Calculated properties

When Sb4Te3Se3 (Cm) is calculated with r2SCAN+rVV10, the energy above the convex hull is 3 meV atom⁻¹, the cohesive energy of the solid is 2.89 eV per atom, the crystal density is 6.11 g/cc and the DFT+SOC formation energy is -0.205 eV per atom.
We ran HSE06 + SOC on electron transport in alpha-uranyl hydroxide (remark: The electrons are so heavy that they may hop rather than move in bands, which the calculation assumes) and found that its peak τ-scaled power factor σS²/τ at 300 K is 10 ×10¹⁰ W/(m K² s), its peak τ-scaled power factor σS²/τ at 600 K is 14 ×10¹⁰ W/(m K² s) and its peak τ-scaled power factor σS²/τ at 900 K is 13 ×10¹⁰ W/(m K² s).
We ran r2SCAN shifted to the HSE06 gap on CeTh<sub>2</sub>N<sub>4</sub> (No. 55) and found that its RI (long-wavelength limit) is 2.86, its high-frequency dielectric constant is 8.17, its real refractive index (589 nm) is 3.13, its birefringence Δn at long wavelengths is 0.086, its birefringence Δn at 589 nm is 0.121 and its energy at which direct absorption first reaches 1 per micrometre is 2.54 eV.
We ran r2SCAN+rVV10 on cubic TiN(100)/cubic RbGeI<sub>3</sub>(100) and found that its shortest interatomic distance across the interface is 2.74 Å.
We ran DFT (PBEsol) on Zn5Se3STe (Cm) (+2% biaxial strain in the (001) plane, other dimensions held) (remark: doubtful) and found that its relative permittivity ε<sub>r</sub> (electronic contribution, averaged over directions) is 7.701 and its long-wavelength refractive index n<sub>∞</sub> averaged over polarisation directions is 2.775.
We ran optB86b-vdW on NbMoTe4 (P-6m2) and found that its volume is 26 Å³/atom.
We ran CHGNet 0.3.0+D3(BJ) (machine-learned potential) on a two-dimensional structure of zirconium trisulfide (No. 11) (1L) and found that its cleavage energy E<sub>cl</sub> is 0.4 J m-2.
We ran r2SCAN + SOC on electron transport in LiHoS<sub>2</sub> (No. 166) and found that its Seebeck coefficient at 600 K and a carrier concentration of 1e+18 cm⁻³ is -606 uV/K, its Seebeck coefficient at 600 K and a carrier concentration of 1e+19 cm⁻³ is -408 uV/K, its Seebeck coefficient at 600 K and a carrier concentration of 1e+20 cm⁻³ is -217 uV/K and its Seebeck coefficient at 600 K and a carrier concentration of 1e+21 cm⁻³ is -72 uV/K.
When electron transport in C<sub>6</sub>H<sub>16</sub>O<sub>4</sub>SSn (No. 2) is calculated with r2SCAN + SOC, the Seebeck coefficient at 300 K and a carrier concentration of 1e+18 cm⁻³ is -480 uV/K, the Seebeck coefficient at 300 K and a carrier concentration of 1e+19 cm⁻³ is -285 uV/K, the Seebeck coefficient at 300 K and a carrier concentration of 1e+20 cm⁻³ is -115 uV/K and the Seebeck coefficient at 300 K and a carrier concentration of 1e+21 cm⁻³ is -20 uV/K.
When P<sub>S</sub> in scandium(III) sulfide (No. 12) (Wyckoff 8j, x = 0.25, y = 0.34, z = 0.76) is calculated with hybrid DFT (HSE06), the (0/-1) charge transition level above the VBM is 0.81 eV and the (0/-1) charge transition level below the CBM is 1.11 eV.
Measurements on CaCO3 (R-3c) find a bulk modulus of 73.3 GPa (295 K, Voigt-Reuss-Hill average of measured elastic constants). We ran BLYP on calcite (calcium carbonate) and found that its K<sub>0</sub> is 71 GPa.
We ran DFT (r2SCAN) on a (10-10) slab of MnCo<sub>5</sub>Ge<sub>3</sub> (No. 193) and found that its surface energy is 1.4 J m-2.
When Pd<sub>4</sub>Ge (No. 65) is calculated with DFT (r2SCAN), the real part of the dielectric function at 633 nm is -3.5 and the Im(ε) at 633 nm is 18.
When LaMg<sub>2</sub>AuGa (No. 107) is calculated with DFT (r2SCAN), the Mg quadrupolar coupling constant C<sub>Q</sub> (absolute value) is 2.24 MHz, the position of the highest-frequency peak in the magnesium NQR spectrum is 0.628 MHz, the electric field gradient V<sub>zz</sub> at Ga is 2.87 ×10²¹ V/m², the Ga-site field-gradient asymmetry parameter is 0.00, the Ga quadrupolar coupling constant C<sub>Q</sub> (absolute value) is 11.9 MHz and the position of the highest-frequency peak in the gallium NQR spectrum is 5.94 MHz.
We ran r2SCAN+rVV10 on (HCl)(HI) (No. 8) and found that its m<sub>h</sub>* (∥ b) is 0.72 m_e and its effective mass of holes in the a direction is 1.1 m_e.
When NbZn<sub>6</sub> (No. 225) is calculated with DFT (r2SCAN), the E<sub>f</sub> is 0.0 eV per atom.